When triclinic C8H7ClO2Ru in P-1 ((001)-plane biaxial strain: +3%, cell clamped out of plane) is calculated with rVV10, the calculated smallest direct gap is 2.493 eV.
We ran TASK on a two-dimensional (2D) nanosheet of monoclinic PtS2Cl2 in C2/m (2 ML) and found that its calculated smallest direct gap is 0.883 eV.
We ran r2SCAN+D3(BJ) on 4H-SnS2 in P63mc (at 4 GPa) and found that its calculated smallest direct gap is 1.733 eV. In the lab, SnS2 (P-3m1) at ambient pressure shows a smallest direct gap of 2.88 eV (optical measurement).
We ran HSE06 on Mg3Cd2O5 in R-3m and found that its calculated smallest direct gap is 3.291 eV.
We ran RS-DDH on rhombohedral Al4C3 in R-3m and found that its calculated smallest direct gap is 2.882 eV.
We ran DD-RSH-CAM on C5H5BO4 in P21/c and found that its calculated smallest direct gap is 5.340 eV.
When tetragonal BeCdO2 in I-42d (12 GPa) is calculated with PBEsol, the calculated smallest direct gap is 1.694 eV.
When Mg2GeO4 in Fd-3m (+2% biaxial strain in the (001) plane) is calculated with TASK, the calculated smallest direct gap is 5.109 eV. In the lab, Mg2GeO4 (spinel, Fd-3m) shows an optical gap of 5.1 eV (film, spectroscopic ellipsometry).
We ran PBEsol+D3 on tetragonal silver tetrathiophosphate in I-42m ((001) plane strained biaxially by -3%) and found that its calculated smallest direct gap is 1.384 eV. In the lab, unstrained Ag3PS4 (Pmn21) shows a band gap of 2.43 eV (powder, diffuse reflectance).
We ran r2SCAN+D3(BJ) on orthorhombic AsOF in Pna21 (+3% uniaxial deformation along [001], cell otherwise fixed) and found that its calculated smallest direct gap is 4.704 eV.
We ran HSE06 on monoclinic ordered Mg0.6Cd0.4S0.4Te0.6 in Cm and found that its calculated smallest direct gap is 2.093 eV.
We ran TASK on SrHOBr in P63mc and found that its calculated smallest direct gap is 7.440 eV.
We ran M08-HX on triclinic SrCu2SiS3Se in P1 ((001) plane strained biaxially by +1.6%) and found that its calculated smallest direct gap is 5.128 eV.
When orthorhombic K2SI3Br3 in Fmm2 is calculated with PBE0, the calculated smallest direct gap is 2.269 eV and the median photon energy hν for optical transitions is 4.050 eV.
When tetragonal carbon ditelluride in P42/mnm is calculated with HSE06+D3, the calculated smallest direct gap is 2.357 eV and the hole effective mass (harmonic mean over directions) is 0.658 m0.
We ran rev-vdW-DF2 on a two-dimensional (2D) nanosheet of monoclinic titanium dibromide in C2/m (3 ML) and found that its calculated smallest direct gap is 0.256 eV.
We ran HSE06 on rhombohedral SnGeBi2Te5 in R3m (uniaxially strained by +2.4% along [1-100]) and found that its calculated smallest direct gap is 0.403 eV.
When Li5CuO4 in C2/m (-0.5% biaxial strain in the (100) plane) is calculated with sX-LDA, the calculated smallest direct gap is 3.367 eV.
We ran r2SCAN on MgCd2S2Te in P3m1 (+4.5% biaxial strain in the (0001) plane, other dimensions held) and found that its calculated smallest direct gap is 0.723 eV.
When trigonal Mg6S2SeTe3 in P3m1 is calculated with r2SCANh, the calculated smallest direct gap is 2.672 eV.
When orthorhombic C2H6Cl5TaTe in Cmc21 (4 GPa) is calculated with r2SCAN+D3(BJ), the calculated smallest direct gap is 1.860 eV.
When the (100) orthorhombic In5N2PAs2 surface in Imm2 (5.9 Å thick film) is calculated with PBEsol, the calculated smallest direct gap is 0.791 eV.
When monoclinic ordered GeS1.5Se0.5 in Pm (using the Hf2S3Se cell parameters) is calculated with HSE06, the calculated smallest direct gap is 1.151 eV.
When the (11-20) trigonal MgZn2SSe2 surface in P3m1 (4.0 Å thick film) is calculated with PBEsol, the calculated smallest direct gap is 2.594 eV.